{"compound": "rock salt yttrium monoselenide", "system": "+2% (001) biaxial strain", "method": "PBE", "V/N [Å3/atom]": 24.8, "expt.": "unstrained YSe (Fm-3m): volume = 23.76 Å³/atom (diffraction)"}
{"compound": "CSi3", "space_group": "P-4m2", "method": "PBEsol", "lowest ω_opt(Γ) (< 0 if imaginary) [cm⁻¹]": 178.9}